crystal & space group & case & experiment & method & remark & cell volume per atom [Å3/atom] \\
\hline
triclinic CuAg$_{2}$Zn$_{9}$ & P$\bar{1}$ & - & - & DFT (r2SCAN) & - & 15 \\
tetragonal FeNi$_{2}$Al$_{3}$ & P4/mmm & - & - & DFT (r2SCAN) & - & 12 \\
pyrochlore yttrium digermanate & - & - & Y2Ge2O7 (P41212): volume = 13.02 Å³/atom (diffraction) & DFT (r2SCAN) & - & 11 \\
trigonal In$_{7}$GaSe$_{4}$S$_{4}$ & P3m1 & - & - & HSE06+D3 & - & 28 \\
trigonal Hg$_{5}$Se$_{4}$Te & P3m1 & -1.5% [0001] uniaxial strain & - & DFT (r2SCAN) & - & 31 \\
orthorhombic Sr$_{5}$P$_{2}$O$_{2}$ & Pnma & - & - & DFT (r2SCAN) & - & 25 \\
rhombohedral Al$_{5}$PAs$_{3}$Sb & R3m & - & - & GFN1-xTB (tight binding) & - & 22 \\
tetragonal YRh$_{2}$PdB & P4/mmm & - & - & DFT (r2SCAN) & - & 15 \\
orthorhombic AgTlTe & Pnma & - & volume = 27.44 Å³/atom (diffraction) & MACE-MPA-0 (machine-learned potential) & - & 29 \\
monoclinic KFeSe$_{2}$ & C2/c & - & - & DFT (r2SCAN) & - & 28 \\
Ca5In2 & R-3m & - & - & DFT (r2SCAN) & - & 33 \\
Cd$_{0.114}$Mg$_{0.886}$Se & F$\bar{4}$3m & disordered solid solution & - & r2SCAN+rVV10 & - & 26 \\
monoclinic Li$_{4}$FeSbO$_{6}$ & C2 & - & - & r2SCAN+U & - & 9 \\
orthorhombic K$_{2}$BaIrO$_{5}$ & Immm & - & - & DFT (r2SCAN) & - & 16 \\
RbPuCl6 & P-31c & - & - & r2SCAN+U & - & 34 \\
tetragonal ScAlN$_{2}$ & I4$_{1}$/amd & +0.75% isotropic strain within the (001) plane & - & optPBE-vdW & - & 10 \\
monoclinic SrNiCo$_{2}$F$_{8}$ & P2/m & - & - & r2SCAN+U & - & 13 \\
orthorhombic WMo$_{2}$Ru$_{5}$ & Fmm2 & - & - & DFT (r2SCAN) & - & 14 \\
rhombohedral CaScHf$_{2}$Ni$_{2}$CuSn$_{2}$Sb$_{2}$ & R3m & - & - & DFT (r2SCAN) & - & 21 \\
tetragonal Ca$_{10}$CuAg & I4/mmm & +1.2% isotropic strain within the (110) plane & - & DFT (r2SCAN) & - & 37 \\
tetragonal TiW$_{2}$N & P4/nmm & - & - & hybrid DFT (HSE06) & doubtful: the cell isn't fully relaxed & 13 \\
tetragonal Th$_{5}$Ge$_{4}$S & I4/m & - & - & DFT (r2SCAN) & - & 27 \\
cubic NiSnGe & F$\bar{4}$3m & - & - & HISS & - & 17 \\
triclinic Au$_{8}$In$_{2}$Sb & P$\bar{1}$ & - & - & DFT (r2SCAN) & - & 21 \\